BiAgCa (P6<sub>3</sub>mc); DFT (r2SCAN); magnetization M: 0.00 Bohr magnetons per atom
PtIr<sub>2</sub>Rh<sub>2</sub> (P-3m1); DFT (r2SCAN); real part of the dielectric constant at a wavelength of 633 nm: -26; absorptive part ε<sub>2</sub> of the complex permittivity for 633 nm light: 35
Ag2Mn2InS6 (C2/m); hybrid DFT (HSE06); computed E<sub>g</sub> (one spin channel): 2.37 eV
BiN<sub>2</sub>F<sub>5</sub> (Immm); evGW0@r²SCAN; computed lowest direct band-gap energy E<sub>dir</sub>: 7.341 eV
Al<sub>4</sub>AuY (Cmcm); DFT (r2SCAN); electric field gradient V<sub>zz</sub> at Y: 4.58 ×10²¹ V/m²; (V<sub>xx</sub> − V<sub>yy</sub>)/V<sub>zz</sub> at the Y site: 0.20
Cu<sub>2</sub>TbNdO<sub>2</sub>Te<sub>2</sub> (P4mm); DFT (r2SCAN) (remark: 4f levels left out); energy above the ground-state hull: 36 meV atom⁻¹; theoretical density: 7.73 g/cm3; ΔE<sub>f</sub> with SOC: -1.998 eV/atom
InRbTe<sub>2</sub> (I-42d); DFT (r2SCAN); theoretical density: 4.48 g/cm3; E<sub>compound</sub> − E<sub>competing</sub> phases: 49 meV atom⁻¹; cohesive energy E<sub>c</sub>: 2.78 eV/atom
MoGdO<sub>4</sub>Cl (C2/m); DFT (r2SCAN); rigidity modulus: 21 GPa; Young modulus: 58 GPa
delafossite FeAgO<sub>2</sub> (R-3m); r²SCAN+U; energy above the ground-state hull: 0.0 meV atom⁻¹; theoretical density: 6.51 g/cm3; vs experimental value: density 6.39 g/cm³ (delafossite, single crystal, Berman balance in toluene)
shandite Sn<sub>2</sub>Rh<sub>3</sub>S<sub>2</sub>; DFT (r2SCAN); computed band gap E<sub>g</sub>: 0.00 eV
PtPdNi<sub>6</sub> (Fm-3m); DFT (r2SCAN); E<sub>f</sub>: -0.03 eV/atom
NpAg<sub>3</sub>Rb<sub>4</sub>Br<sub>12</sub> (Im-3m); r²SCAN+U; centroid of the occupied Np 5f PDOS (E<sub>F</sub> = 0): -2.12 eV; Br 4p orbital occupancy per atom: 5.5; centroid of the occupied Br 4p PDOS (E<sub>F</sub> = 0): -2.46 eV
TiPdBi (I4/mmm); DFT (r2SCAN); bulk elastic modulus: 89 GPa
Ti<sub>3</sub>PS<sub>3</sub> (I4<sub>1</sub>32); DFT (r2SCAN); interband imaginary permittivity ε″ at 3 eV: 6.7; interband imaginary permittivity ε″ at 5 eV: 9.0
Sc12Ni6Pd (Im-3); DFT (r2SCAN); Sc 3d orbital occupancy per atom: 1.9; centroid of the occupied Sc 3d PDOS (E<sub>F</sub> = 0): -1.49 eV; Ni 3d orbital occupancy per atom: 8.9; centroid of the occupied Ni 3d PDOS (E<sub>F</sub> = 0): -2.22 eV; Pd 4d orbital occupancy per atom: 9.3; centroid of the occupied Pd 4d PDOS (E<sub>F</sub> = 0): -3.16 eV
Sr<sub>2</sub>SiF<sub>8</sub> (C2/m), uniaxial ε_[001] = +3%, ε<sub>⊥</sub> = 0; DFT-PBEsol; strain-induced change in total energy: 4.951 meV atom⁻¹; tension-positive uniaxial stress: 3.574 GPa
La3Co4Si4 (I-43m); DFT (r2SCAN); density of states at the Fermi level: 0.42 per eV per atom
SrB<sub>2</sub>O<sub>4</sub> (P2<sub>1</sub>/c); DFT (r2SCAN); computed derivative of the smallest direct gap with respect to ln V: -9.78 eV; hydrostatic bulk modulus: 112 GPa
SiO<sub>2</sub> (Ibam), uniaxial ε_[100] = -3.6%, ε<sub>⊥</sub> = 0; DD-RSH-CAM; computed band gap E<sub>g</sub>: 10.83 eV; vs experimental value: unstrained SiO2 (amorphous, fused silica): band gap 9.0 eV (298 K)
BaZrV2O8 (C2/m); DFT (r2SCAN); C44: 37.1 GPa; C55: 21.8 GPa; C66: 25.6 GPa; C15: -15.8 GPa; C25: -11.4 GPa; C35: -4.6 GPa
Au<sub>3</sub>MnTi<sub>4</sub> (P4/mmm); DFT-PBEsol; E<sub>f</sub>: -0.41 eV/atom
Nb<sub>2</sub>MgO<sub>6</sub> (C2/c); hybrid DFT (HSE06); computed minimum direct band gap: 4.23 eV; theoretical density: 4.44 g/cm3; E<sub>compound</sub> − E<sub>competing</sub> phases: 45 meV atom⁻¹; vs experimental value: Nb2MgO6 (Pbcn): optical gap 4.2 eV (single crystal, 15 K, optical absorption edge); Nb2MgO6 (magnocolumbite, Pbcn): density 4.99 g/cm³
Os (0001) on top of Ga<sub>2</sub>O<sub>3</sub> (100) (β-gallia type); r²SCAN+rVV10 (remark: this method failed a lab check: a work of adhesion's change between two substrates); W<sub>sep</sub>: 1.14 J m-2; work of adhesion (limited to the metal's work of cohesion): 1.14 J m-2; Young contact angle θ<sub>Y</sub>: 133 deg
cubic GaN (111)A/hexagonal WSe<sub>2</sub> (0001); r²SCAN+rVV10; W<sub>sep</sub>: 0.62 J m-2; shortest nearest-neighbor distance across the interface: 2.80 Å; interface dipole Δ: 0.25 eV
Bi<sub>2</sub>CeTl<sub>3</sub>Se<sub>6</sub> (C2/m); r²SCAN+rVV10; energy above the ground-state hull: 2 meV atom⁻¹; cohesive energy E<sub>c</sub>: 3.59 eV/atom; theoretical density: 7.59 g/cm3; ΔE<sub>f</sub> with SOC: -0.777 eV/atom
ZrVO4 (C2/m); r²SCAN+U; phonon free energy at 50 K: 71 meV atom⁻¹; phonon free energy at 100 K: 69 meV atom⁻¹; phonon free energy at 200 K: 62 meV atom⁻¹; phonon free energy at 298 K: 47 meV atom⁻¹; phonon free energy at 600 K: -35 meV atom⁻¹; phonon free energy at 1000 K: -197 meV atom⁻¹
BaAl2Ge2O8 (P21/c); DFT (r2SCAN); energy above the ground-state hull: 0.0 meV atom⁻¹; cohesive energy E<sub>c</sub>: 5.74 eV/atom; theoretical density: 3.88 g/cm3
(110)-oriented W<sub>3</sub>Ta<sub>5</sub> surface (P4/mmm), film 6.8 angstroms in thickness; optB88-vdW (remark: doubtful: it includes the strain energy of another functional's geometry); surface energy per unit area: 3.02 J m-2
Ga<sub>4</sub>CdSb<sub>4</sub>S (Cm); DFT-PBEsol; computed band gap E<sub>g</sub>: 0.00 eV
Gd2S3-type Y<sub>2</sub>O<sub>3</sub> (Pnma); DFT (r2SCAN); bulk elastic modulus: 156 GPa; vs experimental value: Y2O3 (cubic, Ia-3): bulk modulus 150 GPa
(111)-oriented Ga<sub>2</sub>CuTi surface (P4/mmm); r²SCAN+rVV10; electron work function: 4.42 eV
Ti<sub>3</sub>Ca<sub>2</sub>O<sub>8</sub> (C2/m); r²SCAN+SOC; VB spin splitting: 0.00 meV; valence-band spin-splitting constant: 0.00 eV Å; conduction-band spin splitting: 0.00 meV; coefficient α of the linear-in-k spin splitting in the conduction band: 0.00 eV Å